Computed values

GW (G0W0@r2SCAN) run on H2 Mg2 O3 in No. 164 finished: theoretical smallest direct gap = 6.940 eV
TASK run on Ca2 Hf1 O4 in No. 139 finished: theoretical smallest direct gap = 5.188 eV
DFT-HSE06 run on ordered Cd0.75Hg0.25S in No. 38, under biaxial strain of -1.5% in the (010) plane finished: theoretical smallest direct gap = 1.772 eV, median energy of the optical transitions = 6.757 eV, energy relative to the unstrained cell = 3.444 meV/atom, mean in-plane stress, positive in tension = -1.275 GPa
LAK run on Ba1 Cu2 O2 in No. 141 finished: theoretical smallest direct gap = 1.695 eV
DFT-HSE06 run on Cu2 Ge1 S3 in No. 44, at p = 2.5 GPa finished: theoretical smallest direct gap = 0.790 eV [expt.: Cu2 Ge1 S3 (Cc) at ambient pressure: band gap 1.59 eV (exciton photoluminescence)]
DFT-r2SCAN run on Cd1 S1 Se5 Zn5 in No. 6 finished: theoretical smallest direct gap = 1.695 eV
r2SCANh run on Sn1 Sr2 in No. 225 finished: theoretical smallest direct gap = 1.089 eV
WC run on Ca2 Mg1 Te3 in No. 164 finished: theoretical smallest direct gap = 2.275 eV
HSE06+D3(BJ) run on BiSb3Se6 in Cm finished: theoretical smallest direct gap = 0.389 eV, hole mass (harmonic mean over directions) = 0.238 m_e
evGW0@r2SCAN run on ordered Mg0.5Zn0.5SnAs2 in No. 82 finished: theoretical smallest direct gap = 1.042 eV
r2SCANh+SOC run on Bi1 In1 O3 in No. 8 finished: theoretical smallest direct gap = 4.334 eV
mBEEF run on Br4 C2 S2 in No. 14 finished: theoretical smallest direct gap = 2.833 eV
DFT-HSE06 run on Sr2ZnPBi in Cmc21, at 4 GPa finished: theoretical smallest direct gap = 0.423 eV
WC run on NaCl-type SrO finished: theoretical smallest direct gap = 3.250 eV [expt.: smallest direct gap 5.79 eV (at X, at an unstated temperature, by optical measurements, on a single crystal)]
DFT (LDA) run on MgGe2O5 in Cmcm finished: theoretical smallest direct gap = 2.584 eV
DD-RSH-CAM+SOC run on ordered Cs0.75Rb0.25AsH in No. 1, at p = 1 GPa finished: theoretical smallest direct gap = 1.940 eV
HISS run on ordered CdS0.5Se0.5 in No. 141, under biaxial strain of +0.75% in the (001) plane finished: theoretical smallest direct gap = 1.857 eV, energy relative to the unstrained cell = 0.984 meV/atom, mean in-plane stress, positive in tension = 0.967 GPa
DFT-HSE06 run on wolframite-type ScNbO4 in No. 13 finished: theoretical smallest direct gap = 5.177 eV [expt.: band gap 4.8 eV (monoclinic wolframite-type, powder, UV-vis diffuse reflectance)]
DFT-HSE06 run on ordered Cd0.2Hg0.4Zn0.4Se in No. 160 finished: theoretical smallest direct gap = 0.681 eV
r2SCAN0+SOC run on beta-SnS in No. 63 finished: theoretical smallest direct gap = 1.856 eV [expt.: SnS (orthorhombic, Pnma): smallest direct gap 1.3 eV]
DFT (LDA) run on Mg1 Pb3 S4 in No. 12 finished: theoretical smallest direct gap = 1.161 eV
DFT-HSE06 run on BeTe in F-43m, +1.5% shear strain between [110] and [001] finished: theoretical smallest direct gap = 4.329 eV, energy relative to the unstrained cell = 0.807 meV/atom, shear stress = 0.803 GPa [expt.: unstrained BeTe (F-43m): smallest direct gap 4.1 eV (298 K)]
r2SCAN+D3(BJ) run on S5 Se1 Ti1 Zr2 in No. 8 finished: theoretical smallest direct gap = 0.792 eV
WC run on ordered TiPtGe0.5Si0.5 in No. 160, under biaxial strain of -3% in the (0001) plane finished: theoretical smallest direct gap = 1.241 eV
DFT-PBEsol run on antifluorite Mg2Ge (1 1 0) surface in No. 225, 13.5 Å thick layer finished: theoretical smallest direct gap = 0.338 eV [expt.: bulk Mg2Ge (antifluorite, Fm-3m): smallest direct gap 1.64 eV (E0 transition at k = 0, tentative assignment, electroreflectance)]
r2SCAN+D3(BJ) run on Bi3 O2 S3 in No. 139, at p = 2 GPa finished: theoretical smallest direct gap = 0.419 eV
DFT-HSE06 run on Cs2 Pd2 Rb1 S4 Tl1 in No. 8 finished: theoretical smallest direct gap = 2.370 eV
DD-RSH-CAM run on CuPt-ordered Ga0.5Al0.5As, at p = 0.5 GPa finished: theoretical smallest direct gap = 1.806 eV
HSEsol run on Ca1 Cl4 K2 in No. 12, under biaxial strain of +2% in the (010) plane finished: theoretical smallest direct gap = 6.281 eV
DD-r2SCANH run on Li4Sr3SnSiN6 in Cm finished: theoretical smallest direct gap = 3.979 eV
HSEsol run on Ba2 Bi1 O6 Sc1 in No. 148 finished: theoretical smallest direct gap = 3.578 eV
GW (G0W0@HSE06) run on Ag2 O3 in No. 43, under biaxial strain of -1% in the (100) plane finished: theoretical smallest direct gap = 2.033 eV